Sr (β, hcp, P63/mmc, 2 atoms per cell) | measured | unit cell volume 114.1 Å³
TbP (Fm-3m, Z = 4, powder) | measured | unit cell volume 184.2 Å³
SrSi (Cmcm, Z = 4) | measured | unit cell volume 221.7 Å³
Mn3AsH4O8 (Pnma, 64 atoms per cell, 293 K, diffraction) | measured | unit cell volume 659.7 Å³